Simulation summary

[PET-OMAD-S (machine-learned potential)] wurtzite boron phosphide (BP) (space group P6₃mc, hexagonal), P = 16 GPa: lowest zone-center optical phonon frequency (negative if imaginary) = 174.4 cm^-1, orientation-averaged linear thermal expansion coefficient αL(300 K) = 2.073 ppm/°C, CTE perpendicular to c at room temperature = 1.557 ppm/°C, c-axis coefficient of thermal expansion (CTE) at room temperature = 3.105 ppm/°C, mode-averaged Grüneisen parameter at room temperature = 0.628, isobaric heat capacity Cp at room temperature = 28.16 J/(mol K) [observed: BP (F-43m) at ambient pressure: linear thermal expansion coefficient 2.94 10⁻⁶/K (300 K, handbook value); BP (zincblende, F-43m) at ambient pressure: linear thermal expansion coefficient 3.65 10⁻⁶/K, heat capacity 30.25 J/(mol K) (298.15 K)]
[PBEsol+DMFT at 600 K with a fixed double counting] Ni6Ga2C (space group Fm-3m), double counting: fixed, kelvin: 600: DMFT magnetic-ion character of the band-edge states (lesser of the two edge values, 0 if there is no gap or a broad band defines it) = 0.0 %, electronic heat capacity coefficient by DMFT = 19.8 mJ/(mol K²)
[PBEsol] L12 TaCo3 (space group Pm-3m): lowest zone-center optical phonon frequency (negative if imaginary) = 172.4 cm^-1, orientation-averaged linear thermal expansion coefficient αL(300 K) = 7.891 ppm/°C, mode-averaged Grüneisen parameter at room temperature = 1.903, isobaric heat capacity Cp at room temperature = 95.84 J/(mol K), entropy S at T = 298.15 K = 113.08 J/(mol K)
[PBEsol, harmonic] H₂PRb (space group P2₁/m, monoclinic), element: Rb: edge ratio ν_high/ν_low of the lowest-frequency vibrational band gap calculated with PBEsol (1 if no gap opens) = 1.16, zero-point vibrational energy calculated with PBEsol = 106.2 meV/atom, PBEsol vibrational entropy S_vib at 298 K = 124.0 J/(mol K), vibrational heat capacity at 298 K from PBEsol harmonic phonon calculations = 72.0 J/(mol K), average Rb vibrational frequency (PBEsol) = 60 cm^-1, single-axis r.m.s. vibration amplitude of rubidium at 298 K calculated with the PBEsol functional = 0.199 angstrom
[PET-OMAD-S (machine-learned potential)] LiMgPdSn (space group F-43m, cubic): lowest zone-center optical phonon frequency (negative if imaginary) = 128.6 cm^-1, orientation-averaged linear thermal expansion coefficient αL(300 K) = 18.28 ppm/°C, mode-averaged Grüneisen parameter at room temperature = 1.849, isobaric heat capacity Cp at room temperature = 94.36 J/(mol K), entropy S at T = 298.15 K = 129.12 J/(mol K)
[PET-OMAD, quasi-harmonic to first order, at constant pressure, on a structure that the potential relaxed and DFT didn't] Cu₂LiZn₃ (space group P-3m1, trigonal): heat capacity at constant pressure at 300 K by a learned potential = 144.0 J/(mol K)
[PBEsol, harmonic] B₁₀N₂Zr₇ (space group R-3m, rhombohedral): edge ratio ν_high/ν_low of the lowest-frequency vibrational band gap calculated with PBEsol (1 if no gap opens) = 1.44, zero-point vibrational energy calculated with PBEsol = 85.4 meV/atom, PBEsol vibrational entropy S_vib at 298 K = 249 J/(mol K)
[PBEsol] Cu3Au-type Ir₃Nb: lowest zone-center optical phonon frequency (negative if imaginary) = 140.0 cm^-1, orientation-averaged linear thermal expansion coefficient αL(300 K) = 5.961 ppm/°C, mode-averaged Grüneisen parameter at room temperature = 2.293, isobaric heat capacity Cp at room temperature = 97.08 J/(mol K), entropy S at T = 298.15 K = 131.84 J/(mol K)
[PBEsol] HgZnTe2 (space group P3m1): entropy S at T = 298.15 K = 190.48 J/(mol K)
[PBEsol] body-centered cubic niobium (Nb), P = 1.5 GPa: orientation-averaged linear thermal expansion coefficient αL(300 K) = 6.815 ppm/°C, mode-averaged Grüneisen parameter at room temperature = 1.607, isobaric heat capacity Cp at room temperature = 25.02 J/(mol K), entropy S at T = 298.15 K = 35.25 J/(mol K) [observed: Nb (Im-3m) at ambient pressure: linear thermal expansion coefficient 7.2 10⁻⁶/K, Grüneisen parameter 1.6 (298 K), heat capacity 24.6 J/(mol K) (standard conditions); Nb (bcc, Im-3m) at ambient pressure: standard entropy 36.4 J/(mol K) (298.15 K)]
[r2SCAN, quasi-harmonic to first order, at constant pressure, with the electrons' part, if any] Cu₃Sb₄Y₃ (space group I-43d, cubic): heat capacity at constant pressure at room temperature (r2SCAN) = 246 J/(mol K)
[a learned potential, quasi-harmonic to first order, at constant pressure, on a structure that the potential relaxed and DFT didn't] Ba₂BrO₇Si₂V (space group P4bm, tetragonal): heat capacity at constant pressure at 300 K by a learned potential = 240 J/(mol K)
[PBEsol, harmonic, at constant volume] rhombohedral lanthanum cobalt manganite (La2CoMnO6): vibrational heat capacity at 298 K from PBEsol harmonic phonon calculations = 203 J/(mol K)
[PET-OMat, quasi-harmonic to first order, at constant pressure (on a structure that the potential relaxed and DFT didn't)] NaCl-type zirconium monoarsenide (ZrAs): heat capacity at constant pressure at 300 K by a learned potential = 49.0 J/(mol K)
[PBEsol] C₂TiV (space group P4/mmm, tetragonal): entropy S at T = 298.15 K = 53.28 J/(mol K)
[a learned potential, harmonic, at constant volume, on a structure that the potential relaxed and DFT didn't] ClCs₂GeI₃ (space group Cmc2₁, orthorhombic): MLIP harmonic CV(298 K) = 171.5 J/(mol K)
[PBEsol] B₈HfNb₃ (space group P6/mmm, hexagonal): orientation-averaged linear thermal expansion coefficient αL(300 K) = 5.480 ppm/°C, mode-averaged Grüneisen parameter at room temperature = 1.645, isobaric heat capacity Cp at room temperature = 196.6 J/(mol K), entropy S at T = 298.15 K = 159.1 J/(mol K)
[a learned potential, harmonic, on a structure that the potential relaxed and DFT didn't] B₃H₁₃Mg₂ (space group C2, monoclinic): first phononic band gap edge ratio from a machine-learned interatomic potential (upper/lower, 1 when there is no gap) = 1.21, ZPE (MLIP) = 200.1 meV/atom, vibrational entropy at 298 K from a machine-learning potential = 209 J/(mol K)
[PBEsol] ordered Hf₀.₇₅Ti₀.₂₅B₂ (space group P6/mmm, hexagonal): orientation-averaged linear thermal expansion coefficient αL(300 K) = 4.760 ppm/°C, mode-averaged Grüneisen parameter at room temperature = 1.357, isobaric heat capacity Cp at room temperature = 47.43 J/(mol K), entropy S at T = 298.15 K = 38.37 J/(mol K)
[PBEsol] CdHg3Te4 (space group P-43m): orientation-averaged linear thermal expansion coefficient αL(300 K) = 5.610 ppm/°C, mode-averaged Grüneisen parameter at room temperature = 0.598, isobaric heat capacity Cp at room temperature = 196.32 J/(mol K), entropy S at T = 298.15 K = 413.68 J/(mol K)
[a learned potential, quasi-harmonic to first order, at constant pressure, on a structure that the potential relaxed and DFT didn't] PbPrRhTl₄ (space group P4/mmm, tetragonal): heat capacity at constant pressure at 300 K by a learned potential = 177.8 J/(mol K)
[r2SCAN+U, quasi-harmonic to first order, at constant pressure, with the electrons' part, if any] spinel magnesium chromite (MgCr2O4): r2SCAN+U isobaric heat capacity at room temperature = 124.6 J/(mol K) [observed: heat capacity 126.8 J/(mol K) (298 K)]
[PET-MAD, harmonic, on a structure that the potential relaxed and DFT didn't] Ru₂Th (space group P6₃/mmc, hexagonal): first phononic band gap edge ratio from a machine-learned interatomic potential (upper/lower, 1 when there is no gap) = 1, ZPE (MLIP) = 21.9 meV/atom, vibrational entropy at 298 K from a machine-learning potential = 127.2 J/(mol K)
[r2SCAN, quasi-harmonic to first order, at constant pressure, with the electrons' part, if any] YZn4Al4P8 (space group P-3m1): heat capacity at constant pressure at room temperature (r2SCAN) = 372 J/(mol K)
[PBEsol, harmonic, at constant volume] O₁₂Pb₂Th₅ (space group C2/m, monoclinic): vibrational heat capacity at 298 K from PBEsol harmonic phonon calculations = 397 J/(mol K)
[PBEsol+DMFT at 600 K] KO₅S₂Ti₂Y₂ (space group P4/mmm, tetragonal): DMFT magnetic-ion character of the band-edge states (lesser of the two edge values, 0 if there is no gap or a broad band defines it) = 0.0 %, electronic heat capacity coefficient by DMFT = 30 mJ/(mol K²)
[PBEsol] C15 Laves phase BaPd₂ (space group Fd-3m, cubic): lowest zone-center optical phonon frequency (negative if imaginary) = 81.61 cm^-1, orientation-averaged linear thermal expansion coefficient αL(300 K) = 14.29 ppm/°C, mode-averaged Grüneisen parameter at room temperature = 1.952, isobaric heat capacity Cp at room temperature = 75.39 J/(mol K), entropy S at T = 298.15 K = 129.69 J/(mol K)
[PBEsol] ordered CdSe₀.₂₅Te₀.₇₅ (space group P-4m2, tetragonal): lowest zone-center optical phonon frequency (negative if imaginary) = 34.62 cm^-1, orientation-averaged linear thermal expansion coefficient αL(300 K) = 5.158 ppm/°C, mode-averaged Grüneisen parameter at room temperature = 0.547, isobaric heat capacity Cp at room temperature = 48.70 J/(mol K), entropy S at T = 298.15 K = 92.90 J/(mol K)
[PET-OMAD-S (machine-learned potential)] alpha-tantalum hemicarbide (Ta2C), P = 9 GPa: entropy S at T = 298.15 K = 71.01 J/(mol K) [observed: Ta2C (α, hexagonal, P-3m1) at ambient pressure: standard entropy 81.6 J/(mol K) (298 K)]
[PBEsol] Mo₂Ta (space group I4/mmm, tetragonal): lowest zone-center optical phonon frequency (negative if imaginary) = 168.0 cm^-1, orientation-averaged linear thermal expansion coefficient αL(300 K) = 4.856 ppm/°C, CTE perpendicular to c at room temperature = 4.829 ppm/°C, c-axis coefficient of thermal expansion (CTE) at room temperature = 4.911 ppm/°C, mode-averaged Grüneisen parameter at room temperature = 1.552, isobaric heat capacity Cp at room temperature = 71.10 J/(mol K)
[PET-OMAD-S (machine-learned potential)] AlB2-type TiB2 (space group P6/mmm): entropy S at T = 298.15 K = 28.047 J/(mol K) [observed: standard entropy 28.5 J/(mol K) (hexagonal, 298 K)]
[a learned potential, quasi-harmonic to first order, at constant pressure, on a structure that the potential relaxed and DFT didn't] K2LiCuF6 (space group Fm-3m): heat capacity at constant pressure at 300 K by a learned potential = 226 J/(mol K)